DFT results

Compound	Space group	System	experimental value	Functional	Remark	Result
Ti3NbMoGa3	#99	-	-	rMS-RPBEl	doubtful: it includes the strain energy of another functional's geometry	formation energy -0.25 eV/atom
tantalum	#229	diffusion of Ta-site Ni via Ta vacancies, bcc	-	r2SCAN	-	migration barrier (in all three dimensions) 1.50 eV; top of the highest hop in which the guest moves 1.50 eV; activation energy of diffusion 4.16 eV; vacancy formation energy 3.05 eV; solute-vacancy binding energy (positive if they attract) 0.38 eV
gadolinium hexaboride	#221	-	-	r2SCAN	-	interband ε2 (0.5 eV) 12; interband ε2 (0.75 eV) 20; interband ε2 (1 eV) 19; interband ε2 (1.25 eV) 13; interband ε2 (1.5 eV) 6.2; interband ε2 (2 eV) 2.0
LaAgSnSe3	#63	-	-	HSE06	-	theoretical band gap 1.68 eV
PtRhCuAl3	Pmm2	-	-	r2SCAN	-	formation energy -0.44 eV/atom
YCu3(OH)6Cl3	P-3m1	at 300 K	-	r2SCAN	-	lattice thermal conductivity within one 100 nm grain (a) 2.1 W/(m K); lattice thermal conductivity within one 100 nm grain (b) 2.1 W/(m K)
wurtzite boron phosphide	-	-	BP (F-43m): volume = 11.77 Å³/atom (diffraction)	r2SCAN+D3(BJ)	-	volume 11.5 Å³/atom
Sc2FeSn6	#65	-	-	r2SCAN	-	formation energy -0.25 eV/atom
bismuth orthoborate	#167	-	BiBO3 (P21/c): volume = 13.07 Å³/atom (diffraction)	HSE06	-	volume 13.0 Å³/atom
CsOsCl6	#166	-	-	r2SCAN+rVV10	-	electron density of states mass 25 m_e; effective density of conduction states at 300 K 3.1e+21 per cm³; distance to the next conduction band of its spin 0.02 eV; hole mass 9.4 m_e; hole density of states mass 16 m_e; effective density of valence states at 300 K 1.7e+21 per cm³
Y0.5Al1.5O3	#167	chemically disordered alloy	-	r2SCAN	The cell didn't keep the structure that is given, since its atoms moved up to 1.3 Å from their sites, so its values are those of a distorted form	volume 10.1 Å³/atom
hexagonal Co(0001)/cubic GaP(111)B	-	-	-	r2SCAN+rVV10	-	shortest distance across 2.18 Å; interface dipole -0.726 eV